At the HSE06 with spin–orbit coupling level, positive charge carriers (holes) in hexagonal ZnMoN$_{2}$ (space group P6$_{3}$mc) shows a Seebeck coefficient at 600 K (doping 1e+18 per cm³) of 368 μV/K, a Seebeck coefficient at 600 K (doping 1e+19 per cm³) of 304 μV/K and a Seebeck coefficient at 600 K (doping 1e+20 per cm³) of 134 μV/K. According to r2SCAN+rVV10, trigonal Sr$_{2}$Cu$_{3}$ (space group P$\bar{3}$m1) has a layer strain when freed of 0.5 %, a layer spacing in the crystal of 8.71 Å and a shortest contact between layers of 4.40 Å. According to DFT-r2SCAN, monoclinic Ti$_{3}$TaFe (space group C2/m) (remark: metallic, and in good metals electrons carry most of the heat) has a bulk over shear modulus of 2.52, a longitudinal sound speed of 5.06 km/s, a transverse sound speed of 2.58 km/s, a mean sound speed of 2.89 km/s, a Debye temperature of 343 K and a minimum lattice thermal conductivity of 0.91 W/(m K). According to DFT-r2SCAN, rhombohedral ordered Y$_{2}$AgGa$_{0.5}$Al$_{0.5}$ (space group R$\bar{3}$m) has a field gradient Vzz (Ag) of 0.46 ×10²¹ V/m², a field gradient's asymmetry (Ag) of 0.00, a field gradient Vzz (Ga) of 0.07 ×10²¹ V/m², a field gradient's asymmetry (Ga) of 0.00, a quadrupole coupling size (Ga) of 0.297 MHz and a highest NQR line (Ga) of 0.149 MHz. At the r2SCAN+U level, monoclinic CeCr$_{4}$Am$_{3}$O$_{12}$ (space group Pm) shows a formation energy of -3.0 eV per atom. At the DFT-r2SCAN level, tetragonal RhPd$_{6}$Pt (space group P4/mmm) (remark: metallic, and in good metals electrons carry most of the heat) shows a bulk over shear modulus of 2.88, a longitudinal sound speed of 4.71 km/s, a transverse sound speed of 2.29 km/s, a mean sound speed of 2.57 km/s, a Debye temperature of 312 K and a minimum lattice thermal conductivity of 0.85 W/(m K). When SrBi2O4 (C2/m) is measured, a = 19.301, b = 4.356, c = 6.105 Å (X-ray powder diffraction, on the paper's own axes). When unstrained SrBi2O4 (C2/m) is measured, the density is 7.392 g/cm³ (from XRD lattice parameters). At the HSE06+D3 level, monoclinic SrBi$_{2}$O$_{4}$ (space group C2/m) (-3% biaxial strain in the (100) plane) shows a lattice constant a of 19.86 Å, a lattice constant b of 4.183 Å, a lattice constant c of 6.076 Å, a density of 7.520 g/cm³, a mean distance to the nearest neighbour of 2.123 Å and a shortest distance from Bi to its first shell of neighbours of 2.005 Å. According to DFT-r2SCAN, rhombohedral La$_{6}$WO$_{12}$ (space group R$\bar{3}$) has a hole mass (in the ab plane) of 4.5 m_e and a hole mass (along c) of 10 m_e. According to DFT-PBEsol, cubic Pd$_{3}$InC (space group Pm$\bar{3}$m) has a bulk modulus of 192 GPa. According to DFT-HSE06, CrTiSi3C5 (space group P3m1) (-1% biaxial strain in the (0001) plane) has a volume of 11 Å³ per atom. At the DFT-r2SCAN level, cubic Ta$_{3}$CoAl$_{2}$C (space group Fd$\bar{3}$m) shows a highest phonon energy of 86 meV. According to r2SCAN+rVV10, orthorhombic TlAg$_{2}$TaS$_{4}$ (space group Ama2) has an energy above hull of 43 meV/atom, a cohesive energy of 4.26 eV/atom, a density of 5.69 g/cm³ and a formation energy with spin-orbit coupling of -0.573 eV/atom.